Computed values

Task: estimate the r2SCAN+U result for MnSn3P4O16 (Pm, monoclinic).
Answer: maximum spin moment within an atomic sphere 4.22 μB

Q: What does r2SCAN give for Ni2USi2 (I4/mmm, tetragonal)?
A: The maximum spin moment within an atomic sphere is 2.13 μB.

Task: estimate the r2SCAN result for Nb2La5O12 (C2/m, monoclinic).
Answer: maximum spin moment within an atomic sphere 0.20 μB

Q: What does r2SCAN give for VPaSiO6 (P312, trigonal)?
A: The maximum spin moment within an atomic sphere is 1.44 μB.

Task: estimate the r2SCAN+U result for WFeCa2O6 (P-1, triclinic).
Answer: maximum spin moment within an atomic sphere 3.43 μB

Task: estimate the r2SCAN+U result for Cr3AlFeMgO8 (P1, triclinic).
Answer: maximum spin moment within an atomic sphere 3.31 μB

Q: What does r2SCAN give for SnAuU (P63/mmc, hexagonal)?
A: The maximum spin moment within an atomic sphere is 2.81 μB and the energy change from the most favourable altermagnetic order to the most favourable competing order is -94 meV per magnetic atom.
In experiments on SnAuU (alloy, P63/mmc), the ordered moment is 1.1 μB (for U, neutron powder diffraction).

Task: estimate the r2SCAN result for Al5MnHf (P4/mmm, tetragonal).
Answer: maximum spin moment within an atomic sphere 2.33 μB

Q: What does r2SCAN+rVV10 give for Na2AgCeCl8 (P-1)?
A: The maximum spin moment within an atomic sphere is 0.38 μB.

Task: estimate the r2SCAN result for GdTiGe (P4/nmm).
Answer: maximum spin moment within an atomic sphere 7.31 μB

Q: What does r2SCAN give for Ag2GeF7 (C2/c, monoclinic)?
A: The maximum spin moment within an atomic sphere is 0.29 μB and the energy change from the most favourable altermagnetic order to the most favourable competing order is -91 meV per magnetic atom.

Q: What does r2SCAN give for Cr2LaP2 (I4/mmm, tetragonal)?
A: The maximum spin moment within an atomic sphere is 2.79 μB.

Task: estimate the r2SCAN result for AgPbF6 (P-1).
Answer: maximum spin moment within an atomic sphere 0.59 μB

Q: What does r2SCAN+rVV10 give for C8H12MnN2O4S (Pmc21)?
A: The maximum spin moment within an atomic sphere is 4.19 μB and the energy change from the most favourable altermagnetic order to the most favourable competing order is -0.8 meV per magnetic atom.

Q: What does r2SCAN give for IrRuFeV (Pmmm, orthorhombic)?
A: The maximum spin moment within an atomic sphere is 2.90 μB.

Task: estimate the r2SCAN result for ZnFe3B2 (C2/m, monoclinic).
Answer: maximum spin moment within an atomic sphere 2.26 μB

Task: estimate the r2SCAN result for AgCeSi2 (Cmcm, orthorhombic).
Answer: maximum spin moment within an atomic sphere 0.88 μB

Task: estimate the r2SCAN+rVV10 result for GdO2H2I (P21/m, monoclinic).
Answer: maximum spin moment within an atomic sphere 6.89 μB

Q: What does r2SCAN give for Ir6FeMg (P4/mmm, tetragonal)?
A: The maximum spin moment within an atomic sphere is 3.21 μB.

Q: What does r2SCAN+U give for CoV2O10P2 (P21/c, monoclinic)?
A: The maximum spin moment within an atomic sphere is 2.61 μB and the energy change from the most favourable altermagnetic order to the most favourable competing order is -6.2 meV per magnetic atom.

Task: estimate the r2SCAN result for AlCr2C (R3m, rhombohedral).
Answer: maximum spin moment within an atomic sphere 1.31 μB

Q: What does r2SCAN+U give for Mn6(PO4)4·H2O (Cc, monoclinic)?
A: The maximum spin moment within an atomic sphere is 4.28 μB, the splitting between spin-up and spin-down bands averaged over the top 1 eV of filled states is 0.017 eV, the average spin splitting within 1 eV above the conduction band minimum is 0.023 eV and the energy change from the most favourable altermagnetic order to the most favourable competing order is -0.3 meV per magnetic atom.

Q: What does r2SCAN give for FeCrCaC2 (I-4m2, tetragonal)?
A: The maximum spin moment within an atomic sphere is 1.47 μB.

Q: What does r2SCAN+U give for CuHgSe2O6 (P21/c, monoclinic)?
A: The maximum spin moment within an atomic sphere is 0.71 μB and the energy change from the most favourable altermagnetic order to the most favourable competing order is -3.1 meV per magnetic atom.

Task: estimate the r2SCAN result for Ir4RhCo (Cmc21, orthorhombic).
Answer: maximum spin moment within an atomic sphere 2.14 μB and energy change from the most favourable altermagnetic order to the most favourable competing order -33 meV per magnetic atom

Q: What does r2SCAN+U give for Mn3CsO6 (C2/m, monoclinic)?
A: The maximum spin moment within an atomic sphere is 3.32 μB.

Q: What does r2SCAN+rVV10 give for CuC10N4H4S4Cl2 (P-1, triclinic)?
A: The maximum spin moment within an atomic sphere is 0.60 μB.

Task: estimate the r2SCAN result for Mn2Ir (Pnma).
Answer: maximum spin moment within an atomic sphere 3.73 μB, splitting between spin-up and spin-down bands averaged over the top 1 eV of filled states 0.052 eV, average spin splitting within 1 eV above the conduction band minimum 0.057 eV, maximum current spin polarization 13 % and energy change from the most favourable altermagnetic order to the most favourable competing order 9.1 meV per magnetic atom

Task: estimate the r2SCAN result for IrGaCaO6 (P-31c, trigonal).
Answer: maximum spin moment within an atomic sphere 0.66 μB